Gd3S4 (I-43d, 28 atoms per cell, polycrystal, 295 K, powder X-ray diffraction) | experimental | volume of the unit cell 586.4 Å³
NbSe2 (P63/mmc, Z = 2, powder XRD) | experimental | volume of the unit cell 129.1 Å³
ScRhGe (P-62m, Z = 3) | experimental | volume of the unit cell 146.3 Å³
LaNiO3 (R-3c, hexagonal axes, 30 atoms per cell, X-ray powder diffraction) | experimental | volume of the unit cell 340.5 Å³
CeIr3 (R-3m, hexagonal axes, 36 atoms per cell, diffraction) | experimental | volume of the unit cell 635.4 Å³
ScMnO3 (hexagonal, P63cm, Z = 6) | experimental | volume of the unit cell 328.6 Å³
PrB6 (CaB6 type, Pm-3m, Z = 1) | experimental | volume of the unit cell 70.39 Å³
CuC5ON3H5I (C2/c, Z = 8, 100 K, diffraction) | experimental | volume of the unit cell 1603 Å³
Tl2Ba2Ca2Cu3O10 (I4/mmm, Z = 2) | experimental | volume of the unit cell 528.2 Å³
YI3 (R-3, hexagonal axes, Z = 6, 293 K, diffraction) | experimental | volume of the unit cell 1013 Å³
C4H8O5N2 (P21/c, Z = 4, 190 K, diffraction) | experimental | volume of the unit cell 691.9 Å³
LiBiPd2O4 (P4/nmm, Z = 2, diffraction) | experimental | volume of the unit cell 208 Å³
PuO2 (fluorite, Fm-3m, Z = 4, 298 K) | experimental | volume of the unit cell 157.3 Å³
Mn2TiO4 (spinel, Fd-3m, 56 atoms per cell) | experimental | volume of the unit cell 651.7 Å³
RbSmO2 (R-3m, hexagonal axes, Z = 3, diffraction) | experimental | volume of the unit cell 218.8 Å³
Cd (hcp, P63/mmc, 2 atoms per cell, polycrystal, 298 K, powder x-ray diffraction) | experimental | volume of the unit cell 43.16 Å³
Er3Fe5O12 (garnet, Ia-3d, Z = 8, X-ray diffraction) | experimental | volume of the unit cell 1872 Å³
Ta5Si3 (α, Cr5B3 type, I4/mcm, 32 atoms per cell) | experimental | volume of the unit cell 504.1 Å³
Mn2Mo3O8 (P63mc, Z = 2, 293 K, diffraction) | experimental | volume of the unit cell 298.4 Å³
HoTl (CsCl type, Pm-3m, Z = 1) | experimental | volume of the unit cell 51.48 Å³
La3Sn (Pm-3m, 4 atoms per cell, diffraction) | experimental | volume of the unit cell 134.6 Å³
NaLaH2S2O9 (P3121, Z = 3, 296 K, diffraction) | experimental | volume of the unit cell 558.6 Å³
Na3MgC2ClO6 (Fd-3m, 208 atoms per cell, diffraction) | experimental | volume of the unit cell 2774 Å³
LaNi3 (R-3m, hexagonal axes, Z = 9, diffraction) | experimental | volume of the unit cell 560.3 Å³
LiI (α, NaCl type, Fm-3m, 8 atoms per cell, 298 K) | experimental | volume of the unit cell 218.8 Å³
C16H23N3O6 (P1, Z = 1, 120 K, diffraction) | experimental | volume of the unit cell 423.7 Å³
K3Ta3B2O12 (P-62m, Z = 1, single crystal, 298 K, X-ray diffraction) | experimental | volume of the unit cell 260.4 Å³
GdSb (rocksalt, Fm-3m, 8 atoms per cell) | experimental | volume of the unit cell 240.5 Å³
DyNiSn (Pnma, Z = 4, single crystal, single-crystal XRD) | experimental | volume of the unit cell 242.3 Å³
Na2O (Fm-3m, 12 atoms per cell, diffraction) | experimental | volume of the unit cell 171 Å³
Ru (hcp, P63/mmc, 2 atoms per cell, 298 K) | experimental | volume of the unit cell 27.22 Å³
CrTe (P63/mmc, Z = 2, diffraction) | experimental | volume of the unit cell 85.25 Å³